LaCdSbO (P4/nmm) by r²SCAN+rVV10 -> calculated density 7.11 g/cc, energy relative to competing phases -45 meV atom⁻¹, cohesive energy Ec 4.74 eV/atom
Cs3LuCl6 (Fm-3m) by r²SCAN0 -> computed energy band gap 7.23 eV
WNbAlC (P-6m2) by PBEsol -> ΔHf -0.33 eV/atom
Na3AlF6 (R-3) by r²SCAN+rVV10 (remark: without LO-TO splitting) -> maximum zone-center phonon frequency (no LO-TO splitting) 598 cm⁻¹; vs observed: Na3AlF6 (P21/c): highest zone-centre phonon = 608 cm⁻¹ (powder, 295 K, ATR infrared)
Ba2Hg7Te8 (P422) by r2SCAN -> calculated density 7.67 g/cc, energy relative to competing phases 13 meV atom⁻¹, cohesive energy Ec 2.13 eV/atom
Hf2S (P6_3/mmc), -0.8% biaxial strain in the (0001) plane by PBE -> lattice parameter a 3.359 Å, c 11.85 Å; vs observed: unstrained Hf2S (hexagonal, P63/mmc): a = 3.374, c = 11.788 Å
marcasite-type FeSe2 (Pnnm), -2% uniaxial strain along [001] by HSEsol -> computed direct gap Eg,dir 1.929 eV
MoO2F2 (R3m) by r2SCAN -> net magnetic moment μ 0.00 Bohr magnetons per atom
Cs2BaF4 (I4/mmm) by r2SCAN -> optical permittivity ε_opt 2.15
AgBi2O2Cl3 (I4/mmm) by r²SCAN+rVV10 -> calculated density 6.92 g/cc, cohesive energy Ec 3.50 eV/atom
ZnRhF6 (R-3) by HSE06 -> computed smallest direct gap 2.24 eV
Ta4B3C (Cmcm) by PBE -> ΔHf -0.74 eV/atom
LuScPCl (R3m), (11-20) surface, 3.8 Å film by PBEsol -> mean nearest-neighbour distance 2.516 Å, z_max − z_min of the slab's atomic positions 2.752 Å, smallest interatomic separation 2.480 Å
RbO3Br (R3m), ε_biax = -0.5% in the (0001) plane by HSE06@PBE -> computed direct gap Eg,dir 5.224 eV
RuRh (R-3m) by PBEsol -> calculated density 12.62 g/cc, mean nearest-neighbour distance 2.660 Å, lattice parameter a 2.660 Å, c 13.13 Å, avg. NN distance at the Rh site (12 neighbors) 2.667 Å
rocksalt ScAs by PET-OMat-S (machine-learned potential) -> Hill-averaged shear modulus GH 50.32 GPa, E_VRH 125.6 GPa, C11 187.8 GPa, C12 30.75 GPa, C44 37.07 GPa, isotropic Poisson ratio (VRH) 0.248
WO3 (P6mm) by r2SCAN -> calculated density 6.34 g/cc, energy relative to competing phases 19 meV atom⁻¹, cohesive energy Ec 6.42 eV/atom; vs observed: WO3 (P21/c): density = 7.16 g/cm³ (crystalline, approximate), cohesive energy = 2439.8 kJ/mol (atomisation enthalpy at 298 K)
ordered Ga1.5Al0.5O3 (R-3) by PBE (remark: doubtful: it includes the strain energy of another functional's geometry) -> ΔHf -2.10 eV/atom
Sr3Sn2N2 (P21/m) by r²SCAN, from the Fermi surface -> mean plasma frequency 2.51 eV
Rb2CaNiH6 (Fm-3m) by r2SCAN -> ΔHf -0.25 eV/atom
AuCl (I41/amd) by r²SCAN+rVV10 -> ΔHf -0.31 eV/atom; vs observed: formation enthalpy = -35 kJ/mol, or -0.181 eV/atom (298 K)
MoAl3 (Pm-3m) by r2SCAN -> density of states within about 0.2 eV of the Fermi energy 0.537 states/eV per atom, average electron speed at the Fermi level 5.767 10⁵ m/s, spin polarization near the Fermi level 9.41 %, maximum atom-resolved spin moment 1.048 Bohr magnetons, ħω_p (directional average) 6.053 eV, direction-averaged ρλ 8.859 10⁻¹⁶ Ω m²
CdTe, -1.5% equibiaxial strain in (110), other strain components zero by Stillinger-Weber (force field) -> strain energy per atom 3.307 meV atom⁻¹, mean in-plane stress (negative in compression) -1.053 GPa
zinc-blende AlP (F-43m), +0.5% biaxial strain in the (001) plane by PBE -> computed energy band gap 1.54 eV; vs observed: unstrained AlP (F-43m): band gap = 2.45 eV (300 K, indirect absorption edge)